Simulation summary

Ba7Ca2Cr2Mn3O20 (C2/m) | r2SCAN+U | bulk elastic modulus: 95 GPa
AsTe5Zr4 (C2/m) | r2SCAN+rVV10 | bulk elastic modulus: 58 GPa
C2HfWZr (R3m) | GGA-PBEsol | bulk elastic modulus: 231 GPa
AlMn4Ta3 (P4/mmm) | r²SCAN | bulk elastic modulus: 175 GPa
Ba2AuAs2 (C2/m) | r2SCAN+rVV10 | bulk elastic modulus: 50 GPa
Al2CaPt (Cmcm) | r²SCAN | bulk elastic modulus: 68 GPa
LuSAG (Al3Lu3O12Sc2) | r²SCAN | bulk elastic modulus: 178 GPa
CsCl-type nickel monosilicide | r²SCAN | bulk elastic modulus: 201 GPa [expt.: NiSi (Pnma): bulk modulus = 165 GPa (powder, 300 K, synchrotron X-ray diffraction in a diamond anvil cell)]
hcp Sc (P63/mmc) | r²SCAN | bulk elastic modulus: 57 GPa [expt.: bulk modulus = 56.6 GPa (CRC Handbook value)]
Co3Cu2O5 (R3m) | r2SCAN+U | bulk elastic modulus: 171 GPa
CoLa4 (I4_1/amd) | r²SCAN | bulk elastic modulus: 30 GPa
BMg2PPd6 (P-1) | r²SCAN | bulk elastic modulus: 130 GPa
Na2HgPb (Cmcm) | r²SCAN | bulk elastic modulus: 18 GPa
La11O24Y5 (C2) | r²SCAN | bulk elastic modulus: 124 GPa
C12H26Cl2N2O4Pd (P-1) | r2SCAN+rVV10 | bulk elastic modulus: 16 GPa
Hf4N5Zr4 (Pmm2) | r²SCAN | bulk elastic modulus: 202 GPa